- ilmenite-type calcium tin oxide, ε_biax = -1% in the (0001) plane: GGA-PBEsol volume 13.2 Å³ per atom; vs experiment: unstrained CaSnO3 (R-3): volume 13.29 Å³/atom (diffraction)
- La4AlSi3 (Pmm2): r2SCAN meta-GGA resistivity times mean free path along worst axis 61.9 ×10⁻¹⁶ Ω m², spin polarisation of current -2 %
- PbLaAuSeTe2 (Cmcm), on the lattice of PbLaAgSeTe2: r2SCAN meta-GGA (remark: without LO-TO splitting) highest zone-center phonon 147 cm⁻¹
- cesium bis(fluorosulfonyl)amide (P2_1/c), (010) surface, terminated by O over O and SO2: r2SCAN meta-GGA surface energy 0.10 J/m²
- Ru5Ir3 (Cmmm): r2SCAN meta-GGA electrons per atom (filled shells, Ru 4d) 7.1, band centre from the Fermi level (filled shells, Ru 4d) -3.21 eV, electrons per atom (filled shells, Ir 5d) 7.8, band centre from the Fermi level (filled shells, Ir 5d) -3.87 eV
- chalcopyrite BeSiP2, 300 K: r2SCAN meta-GGA frequency below which heat is carried in 100 nm grains (50%) 164 cm-1, frequency below which heat is carried in 100 nm grains (90%) 257 cm-1
- barium disulfide (I4/mcm): HSEsol formation energy -1.60 eV per atom
- 4H SiC (0001)A/rhombohedral RbSmO2 (0001) heterointerface: r²SCAN+rVV10 with HSE06 band edges (remark: 4f levels left out) valence offset (film less substrate) -1.86 eV, conduction offset (film less substrate) -3.60 eV
- Ta2V0.5Co0.5O6 (P4_2/mnm), random mixed crystal: HSE06 hybrid DFT calculated band gap 1.63 eV
- HfZrO (P3m1), applied [0001]–[1-100] shear of +3.6%: GGA-PBEsol density of states within about 0.2 eV of the Fermi level 0.299 states/eV per atom, mean Fermi velocity 5.077 10⁵ m/s, Drude plasma energy (mean over directions) 4.028 eV, resistivity times mean free path, ρλ (mean over directions) 17.83 10⁻¹⁶ Ω m², energy relative to the unstrained cell 6.186 meV/atom, shear stress 3.530 GPa
- silver difluoride (Cmce): HSE06 hybrid DFT calculated least direct gap 2.75 eV; vs experiment: AgF2 (alpha-AgF2, Pbca): band gap 2.2 eV (ceramic, spectroscopic ellipsometry)
- La5Si3C (P6_3/mcm): r2SCAN meta-GGA field gradient Vzz (Si) 3.93 ×10²¹ V/m², field gradient's asymmetry (Si) 0.19, field gradient Vzz (C) -0.85 ×10²¹ V/m², field gradient's asymmetry (C) 0.00
- titanium triselenide (P2_1/m), (100) surface, terminated by Se over Ti: r²SCAN+rVV10 tensile surface stress averaged over directions 0.1 N/m
- VMo2 (Cmcm): r2SCAN meta-GGA mean Bader basin volume (V) 11.1 Å³, mean Bader basin volume (Mo) 16.7 Å³
- KNaPrTaO5 (P4/nmm): r2SCAN meta-GGA electron Frohlich coupling 3.80, electron polaron binding 198 meV, electron polaron mass 2.2 m_e, hole Frohlich coupling 6.54, mean longitudinal polar phonon 50 meV
- Fr2Ga2P2O (C2/m): r²SCAN+D3(BJ) (remark: without LO-TO splitting) highest zone-center phonon 650 cm⁻¹
- strontium dialuminate (C2/c): r2SCAN meta-GGA lattice thermal conductivity in its best direction at 300 K by the Boltzmann equation in r2SCAN 11.03 W/(m K)
- V2FePd3 (P4/mmm), (001) surface: r2SCAN meta-GGA surface energy 1.57 J/m²
- Ta4CN (C2/m): r2SCAN meta-GGA formation energy -0.82 eV per atom
- LaSc2In3 (P4/mmm): r2SCAN meta-GGA reflectance (450 nm) 51 %, reflectance (550 nm) 56 %, reflectance (633 nm) 56 %, reflectance (650 nm) 57 %
- orthorhombic perovskite calcium zirconium oxide, Hf-on-Ca substitution (Hf_Ca), sublattice concentration 1/8: MS-B86bl (remark: doubtful: it includes the strain energy of another functional's geometry) substitution energy 3.59 eV
- Sr2AlH7 (C2/c): r2SCAN meta-GGA electron effective mass 1.10 electron masses
- Na2HPO4·H2O (P-1): r2SCAN meta-GGA mean Bader charge (Na) 0.89 e, mean Bader charge (H) 0.63 e, mean Bader charge (P) 3.85 e, mean Bader charge (O) -1.51 e
- film of cubic BaF2 (111) on cubic MgS (100): r²SCAN+rVV10 work of separation 0.73 J/m², shortest distance across 1.95 Å, interface dipole -1.39 eV